Simulation summary

rock-salt ThC (Fm-3m) | vdW-DF3-opt2 | ρ_calc 10.73 g/cm³ | Fermi-level density of states 0.513 per eV per atom; vs expt.: density 10.67 g/cm³ (NaCl type, X-ray density)
CaO (calcium oxide), -1.5% axial strain in the [001] direction | PBEsol | lowest optical-branch frequency at the BZ center (negative for an imaginary mode) 263.0 cm⁻¹
LaSi2 (P6/mmm) | PBE | magnetic moment 0.00 Bohr magnetons per atom
Hf2BCl2 (R-3m) | r2SCAN+rVV10 | ρ_calc 7.86 g/cm³ | E_compound − E_competing phases 134 meV per atom | cohesive energy of the solid 5.94 eV atom⁻¹ | Fermi-level density of states 0.36 per eV per atom
RbVSe2 (Fddd) | r2SCAN+rVV10 | max. atomic moment 1.63 μ_B | magnetization 0.00 T | energy advantage of parallel spin alignment over the best alternative arrangement -49 meV per magnetic atom
ordered GaP0.5Sb0.5 (P-4m2) | PBEsol+D3(BJ) | lowest optical-branch frequency at the BZ center (negative for an imaginary mode) 61.69 cm⁻¹
pyrochlore calcium pyroniobate | r²SCAN | ΔE_f -3.16 eV atom⁻¹; vs expt.: Ca2Nb2O7 (P21): formation enthalpy -3346 kJ/mol (298.15 K)
Y2Rh2In (P4/mbm) | r²SCAN | ρ_calc 7.85 g/cm³ | cohesive energy of the solid 5.11 eV atom⁻¹ | Fermi-level density of states 0.54 per eV per atom
ZnZrI6 (R3) | LDA | orientationally averaged effective hole mass (harmonic average) 0.498 m_e
D0a NbNi3 | r²SCAN | ρ_calc 9.28 g/cm³ | E_compound − E_competing phases -79 meV per atom | cohesive energy of the solid 5.38 eV atom⁻¹ | Fermi-level density of states 0.63 per eV per atom
TaSiN2 (P3m1) | PBEsol | lowest optical-branch frequency at the BZ center (negative for an imaginary mode) 189.0 cm⁻¹
CsAuCl3 (Pm-3m) | r2SCAN+rVV10 | ρ_calc 5.44 g/cm³ | E_compound − E_competing phases 45 meV per atom | cohesive energy of the solid 2.98 eV atom⁻¹ | Fermi-level density of states 0.18 per eV per atom
ZnTiN2 (zinc titanium nitride) (I-42d) | r²SCAN | atomic volume 11.9 A^3/atom
anglesite (PbSO4) (Pnma) | HSE06 | high-frequency dielectric constant ε_∞ 3.26 | frequency of the softest optical mode at the Brillouin-zone center -25 cm⁻¹ | highest zone-centre vibrational frequency including the LO shift 1251 cm⁻¹
MnGeTe3 (R-3) | r2SCAN+rVV10 | max. atomic moment 4.15 μ_B | magnetization 0.33 T | abs(P(E_F)) 100 % | energy advantage of parallel spin alignment over the best alternative arrangement 50 meV per magnetic atom
HfTaC2 (P-6m2) | MACE-MPA-0 (machine-learned potential) | lowest optical-branch frequency at the BZ center (negative for an imaginary mode) 129.4 cm⁻¹
YB6 (yttrium hexaboride) (Pm-3m), +4.5% equibiaxial strain in (001) | r²SCAN | DOS near E_F (about ±0.2 eV) 0.130 states/eV per atom | strain energy 55.98 meV per atom | average in-plane stress (σ_xx + σ_yy)/2 (tensile > 0) 18.59 GPa
L12 Pt3Sn (Pm-3m) | LDA | atomic volume 15.9 A^3/atom; vs expt.: volume 16.00 Å³/atom (diffraction)
rock-salt YS (Fm-3m), +2% uniaxial strain along [110] | r²SCAN | lowest optical-branch frequency at the BZ center (negative for an imaginary mode) 283.9 cm⁻¹ | λ_ep 0.760 | electron mean free path at 300 K 3.929 nm
Fe3O4 (iron(II,III) oxide) (Imma), double counting: following, kelvin: 600 | PBEsol+DMFT at 600 K, paramagnetic | DMFT band gap in the paramagnetic phase 3.7 eV | max. long-lived local moment m_z (DMFT, PM phase) 4.7 μ_B | largest unscreened (instantaneous) local moment along one axis within DMFT 4.77 μ_B
Fr2GeH6 (Fm-3m) | r2SCANh | calculated smallest direct band-gap energy E_g,dir 2.68 eV | ρ_calc 5.14 g/cm³
KScO2 (R-3m) | r²SCAN | mean LO-phonon energy E_LO 71 meV | high-frequency dielectric constant ε_∞ used in the polaron model 3.60 | ε_static (polaron model input) 15.5
NaCuPd2O6 (Cmmm) | r²SCAN | ρ_calc 6.02 g/cm³ | E_compound − E_competing phases 31 meV per atom | cohesive energy of the solid 3.75 eV atom⁻¹ | Fermi-level density of states 0.21 per eV per atom
SbCuS2 (P3m1) | revPBE | lowest optical-branch frequency at the BZ center (negative for an imaginary mode) 22.34 cm⁻¹